DFT results

* BaCuScTe3 (space group Cmcm, orthorhombic): HSE06 + SOC Seebeck coefficient along a at zero doping and T = 300 K 152 μV/K, Seebeck coefficient along a at zero doping and T = 900 K -38 μV/K
* MgMoRh2 (space group P4/mmm): r²SCAN Drude plasma frequency 6.29 eV, root-mean-square Fermi velocity 5.97 ×10⁵ m/s, resistivity–mean free path product (ρλ) 7.68 ×10⁻¹⁶ Ω m², minimum unscreened plasma frequency 6.19 eV, Drude plasma energy (maximum over directions) 6.49 eV, ρ × λ (best axis) 7.35 ×10⁻¹⁶ Ω m²
* Ti4PdBi2 (space group I4/mcm, tetragonal): r²SCAN 3d-projected electron count per Ti site in the occupied bands 2.9, Ti 3d-band center vs. EF (occupied states) -1.62 eV, 4d-projected electron count per Pd site in the occupied bands 9.1, Pd 4d-band center vs. EF (occupied states) -4.28 eV, 6s-projected electron count per Bi site in the occupied bands 1.7, Bi 6s-band center vs. EF (occupied states) -11.47 eV
* NaTlMgBr6 (space group P-31c): r²SCAN+rVV10 Na-site Vzz -0.108 ×10²¹ V/m², electric field gradient asymmetry η at the sodium nucleus 0.00, Na NQCC (absolute value) 0.272 MHz, max. NQR freq. (Na) 0.136 MHz, Tl-site Vzz 1.18 ×10²¹ V/m², electric field gradient asymmetry η at the thallium nucleus 0.00
* SrMgSn (space group Pnma, orthorhombic), (010) surface plane, thickness t = 7.3 Å: HSE conduction band minimum below the vacuum level 3.42 eV
* Ag2CdSiTeSe3 (space group Cm, monoclinic), indium substitutional on cadmium (InCd), under the most favorable growth conditions for the defect: r²SCAN+rVV10 with HSE06 band edges (remark: further charges may be stable) formation energy ΔEf with the Fermi level at the center of the bandgap 0.44 eV
* ZrTa4Mn5 (space group P4/mmm, tetragonal): r²SCAN average imaginary part of the interband relative permittivity (800–2500 nm) 16
* GaS/MoTe2 heterobilayer: r²SCAN+rVV10 with HSE06 band edges (remark: this method failed a lab check: barrier for holes) valence band offset Ev(bottom layer) − Ev(top layer) 1.75 eV
* CaCu(AsO4)(OH) (space group P2_12_12_1, orthorhombic), at 300 kelvin: r²SCAN lattice thermal conductivity 2.9 W/(m·K), isotope-pure lattice thermal conductivity (LTC) 2.9 W/(m·K), κph with boundary scattering for 100 nm grains 2.3 W/(m·K), thermal diffusivity of the lattice 1.1 mm²/s, volumetric specific heat at constant volume 2.60 MJ/(m³ K), heat-capacity-weighted anharmonic linewidth-to-frequency ratio in percent 2.9
* SrAlO(BO3) (space group Pccn, orthorhombic), (010) surface plane, O termination above Sr, O and B: r²SCAN surface energy 0.43 J/m²
* Ba3Mg2Cu2P4 (space group P-3m1), electrons: HSE06 + SOC Seebeck coefficient at 600 K and a carrier concentration of 1e+18 cm⁻³ -613 μV/K, Seebeck coefficient at 600 K and a carrier concentration of 1e+19 cm⁻³ -437 μV/K, Seebeck coefficient at 600 K and a carrier concentration of 1e+20 cm⁻³ -242 μV/K, Seebeck coefficient at 600 K and a carrier concentration of 1e+21 cm⁻³ -99 μV/K
* AcIO5 (space group C2/c, monoclinic): r²SCAN volume per atom 16.2 A^3/atom
* BN (space group F-43m, cubic), magnesium–magnesium complex (MgB–MgB): r²SCAN binding energy for Mg_{B}⁰ + Mg_{B}⁰ ⇌ (Mg_{B}–Mg_{B})⁰ (energy cost of separating the pair) 0.36 eV, binding energy for Mg_{B}⁻ + Mg_{B}⁰ ⇌ (Mg_{B}–Mg_{B})⁻ (energy cost of separating the pair) 0.31 eV, binding energy for Mg_{B}⁻ + Mg_{B}⁻ ⇌ (Mg_{B}–Mg_{B})²⁻ (energy cost of separating the pair) -0.81 eV
* ScZr3F15 (space group R-3c, rhombohedral): r²SCAN high-frequency dielectric constant ε∞ 2.66, lattice contribution to the static dielectric constant 7.74, refractive index n 1.63, refractive index anisotropy (Δn) 0.001, below-gap reflectance 0.057, αel 19.8 Å³ per formula unit
* Li2MgGeTe4 (space group I-4, tetragonal): r²SCAN+rVV10 net magnetic moment μ 0.00 μ_B/atom
* CuAu-type NbIr: r²SCAN real permittivity ε′ at 633 nm 16, imaginary permittivity ε″ at 633 nm 24
* Ti2NbCu (space group Fm-3m, cubic), lattice parameters set to Ti2NbPd values: r²SCAN electron-phonon interaction constant lambda 0.579, electron MFP at 300 K 2.641 nm
* Sr2MgH6 (space group P-3m1, trigonal): rSCAN calculated band gap 3.26 eV
* TaNbN2 (space group Pmc2_1, orthorhombic): optB88-vdW DOS within ~0.2 eV of EF 0.289 states/eV per atom
* FeMo3S4 (space group P-1, triclinic): r²SCAN net magnetic moment μ 0.00 μ_B/atom
* GaGeTe (space group R-3m, rhombohedral), at 300 kelvin: r²SCAN+rVV10 phononic part of the thermal conductivity for heat flow along the crystallographic a axis 20 W/(m·K), b-direction phonon thermal conductivity kph 20 W/(m·K), c-axis phonon thermal conductivity kph 2.0 W/(m·K)
* MnRh2Al3 (space group P4/mmm, tetragonal), ε_biax = +1.5% in the (001) plane, all other strains zero: r²SCAN net magnetic moment μ 0.46 μ_B/atom
* GaAs/Zn0.5625Cd0.4375S on Ge(110): HSE06 + SOC valence band offset Ev(first layer) − Ev(second layer) 1.49 eV, calculated band gap Eg of the first layer 1.31 eV, calculated band gap Eg of the second layer 2.56 eV
* Na2BaSiSe4 (space group I-42m, tetragonal): HISS calculated minimum direct band gap 3.527 eV
* Ca4MgSn3 (space group I4/mcm, tetragonal): r²SCAN, for the best-conducting or the mean polarisation (remark: above a zero of ε1 at 1.16 eV that is too damped to count) lowest plasmon energy for the most conductive or the average polarisation 12.09 eV
* MnAlSi2 (space group Pnma, orthorhombic): r²SCAN ΔEf -0.09 eV/atom
* DyTc2 (space group P6_3/mmc, hexagonal): r²SCAN real permittivity ε′ at 633 nm -7.6, imaginary permittivity ε″ at 633 nm 30
* CaPtO3 (010) (Cmcm) with a SiO2 (100) (I-42d) overlayer: r²SCAN+rVV10 minimum atom–atom distance between film and substrate 1.69 angstrom
* TaNb14Sb (space group P4/mmm): r²SCAN interband ε2 at 0.5 eV 96, interband ε2 at 0.75 eV 78, interband ε2 at 1 eV 48, interband ε2 at 1.25 eV 35, interband ε2 at 1.5 eV 26, interband ε2 at 2 eV 19
* Sn2GeS4 (space group P2_1/m, monoclinic): r²SCAN + SOC spin-orbit-induced spin splitting in the valence band 0.00 meV, spin-splitting parameter α of the valence band 0.00 eV Å, conduction-band spin splitting 0.00 meV, linear spin-splitting coefficient of the conduction band 0.00 eV Å
* Li3Ag2Ge3 (space group Pn-3m): r²SCAN 4d-projected electron count per Ag site in the occupied bands 9.7, Ag 4d-band center vs. EF (occupied states) -5.66 eV, 4s-projected electron count per Ge site in the occupied bands 1.7, Ge 4s-band center vs. EF (occupied states) -8.42 eV, 4p-projected electron count per Ge site in the occupied bands 3.2, Ge 4p-band center vs. EF (occupied states) -3.20 eV
* PtHg2 (space group P4/mmm, tetragonal): r²SCAN, corrected for spin-orbit coupling ΔEf -0.12 eV/atom; vs experimental value: formation enthalpy = -44.4 kJ/mol, or -0.1534 eV/atom (quoted)